DFT results

Ca4PdAu3 (I4/mmm) / r²SCAN / Pd NQCC (absolute value) 17.9 MHz / highest NQR transition frequency for Pd 5.36 MHz
ZnBaAsF (#129) / r²SCAN / Zn NQCC (absolute value) 1.24 MHz / highest NQR transition frequency for Zn 0.372 MHz / zz component of the As electric-field-gradient tensor in its principal axis system -2.26 ×10²¹ V/m² / As-site field-gradient asymmetry parameter 0.00 / As NQCC (absolute value) 17.0 MHz / highest NQR transition frequency for As 8.48 MHz
Mg2IBr3 (P-3m1) / r2SCAN+rVV10 / Br NQCC (absolute value) 34.7 MHz / highest NQR transition frequency for Br 18.3 MHz
Rb2BiMoO8P (#73) / r²SCAN / Bi NQCC (absolute value) 54.8 MHz / highest NQR transition frequency for Bi 8.65 MHz / zz component of the Mo electric-field-gradient tensor in its principal axis system 2.46 ×10²¹ V/m² / Mo-site field-gradient asymmetry parameter 0.65 / Mo NQCC (absolute value) 1.31 MHz / highest NQR transition frequency for Mo 0.367 MHz
Ti5GeSb2 (#140) / r²SCAN / Sb NQCC (absolute value) 174 MHz / highest NQR transition frequency for Sb 48.2 MHz
NiCoTi4P2 (#6) / r²SCAN / Ni NQCC (absolute value) 6.41 MHz / highest NQR transition frequency for Ni 3.52 MHz
PtRb2I2Cl4 (#139) / r2SCAN+rVV10 / I NQCC (absolute value) 1396 MHz / highest NQR transition frequency for I 419 MHz / zz component of the Cl electric-field-gradient tensor in its principal axis system 25.8 ×10²¹ V/m² / Cl-site field-gradient asymmetry parameter 0.10 / Cl NQCC (absolute value) 50.9 MHz / highest NQR transition frequency for Cl 25.5 MHz
SnAgMgSc (#47) / r²SCAN / Mg NQCC (absolute value) 4.30 MHz / highest NQR transition frequency for Mg 1.15 MHz / zz component of the Ag electric-field-gradient tensor in its principal axis system 3.45 ×10²¹ V/m² / Ag-site field-gradient asymmetry parameter 0.25 / zz component of the Sn electric-field-gradient tensor in its principal axis system 20.0 ×10²¹ V/m² / Sn-site field-gradient asymmetry parameter 0.33
β-lithium gallate / r²SCAN / Ga NQCC (absolute value) 5.22 MHz / highest NQR transition frequency for Ga 2.65 MHz [experimental value: quadrupole coupling 6.17 MHz (for Ga, for ⁶⁹Ga, by solid-state NMR, on a powder)]
AlPdCaBa (#160) / r2SCAN+rVV10 / Ca NQCC (absolute value) 0.248 MHz / highest NQR transition frequency for Ca 0.053 MHz / zz component of the Pd electric-field-gradient tensor in its principal axis system 2.25 ×10²¹ V/m² / Pd-site field-gradient asymmetry parameter 0.00 / Pd NQCC (absolute value) 35.8 MHz / highest NQR transition frequency for Pd 10.8 MHz
La3LuBeS7 (P63) / r²SCAN / Lu NQCC (absolute value) 320 MHz / highest NQR transition frequency for Lu 68.6 MHz / zz component of the Be electric-field-gradient tensor in its principal axis system 0.079 ×10²¹ V/m² / Be-site field-gradient asymmetry parameter 0.00 / Be NQCC (absolute value) 0.101 MHz / highest NQR transition frequency for Be 0.050 MHz
Ti2Sr2O5 (#65) / r2SCAN+U / Ti NQCC (absolute value) 18.2 MHz / highest NQR transition frequency for Ti 3.56 MHz
CuIrScSi2 (#119) / r²SCAN / Cu NQCC (absolute value) 17.9 MHz / highest NQR transition frequency for Cu 8.95 MHz / zz component of the Si electric-field-gradient tensor in its principal axis system 1.48 ×10²¹ V/m²
GaCu2LaGe (#129) / r²SCAN / Ga NQCC (absolute value) 24.2 MHz / highest NQR transition frequency for Ga 12.1 MHz / zz component of the Ge electric-field-gradient tensor in its principal axis system 3.33 ×10²¹ V/m² / Ge-site field-gradient asymmetry parameter 0.00 / Ge NQCC (absolute value) 15.8 MHz / highest NQR transition frequency for Ge 2.63 MHz
NpMnRbBr6 (#163) / r2SCAN+U / Mn NQCC (absolute value) 2.27 MHz / highest NQR transition frequency for Mn 0.680 MHz / zz component of the Br electric-field-gradient tensor in its principal axis system -10.2 ×10²¹ V/m² / Br-site field-gradient asymmetry parameter 0.59 / Br NQCC (absolute value) 76.0 MHz / highest NQR transition frequency for Br 40.2 MHz
NiGeAsO6 (#163) / r2SCAN+U / Ge NQCC (absolute value) 13.9 MHz / highest NQR transition frequency for Ge 2.31 MHz / zz component of the As electric-field-gradient tensor in its principal axis system 2.10 ×10²¹ V/m² / As-site field-gradient asymmetry parameter 0.00 / As NQCC (absolute value) 15.8 MHz / highest NQR transition frequency for As 7.89 MHz